First-principles data

According to r²SCAN+rVV10, NiTeMoO6 in P2_12_12, No. 18 (remark: not the ground state) has a volume of 12.8 Å³ per atom.
According to r²SCAN+rVV10, Rb2Sc2HfS6 in C2/m, No. 12 has a volume of 25.5 Å³ per atom.
According to r²SCAN+rVV10, K3PmY2Te6 in C2/m, No. 12 has a volume of 35.5 Å³ per atom.
At the PBEsol level, HfSn3O8 in P-4m2, No. 115 (-1.5% uniaxial strain along [001]) shows a volume of 13.8 Å³ per atom.
According to EAM (force field), ordered Mo0.5W0.5Pt2 in C2/m, No. 12 (-1.6% biaxial strain in the (100) plane) has a volume of 15.6 Å³ per atom.
According to revPBE+D3, CsVO3 in Pbcm, No. 57 has a volume of 20.1 Å³ per atom. Measurements on it find a volume of 19.11 Å³/atom (diffraction).
At the HSE06 level, KTaSe2 in P6_3/mmc, No. 194 shows a volume of 22.4 Å³ per atom.
At the PET-OMAD-S (machine-learned potential) level, BaNiO3 in P63mc (remark: doubtful) shows a volume of 13.0 Å³ per atom. Experiment gives it a volume of 13.20 Å³/atom (diffraction).
According to PBEsol, CdZn2STe2 in I-4m2, No. 119 has a volume of 26.6 Å³ per atom.
According to r2SCAN, Zr2TiZnN in P4/mmm has a volume of 16.2 Å³ per atom.
At the r2SCAN level, Li2MnNpO6 in R3, No. 146 shows a volume of 10.3 Å³ per atom.
At the r2SCAN level, Y3AgAl3Ge2 in P-62m shows a volume of 20.4 Å³ per atom.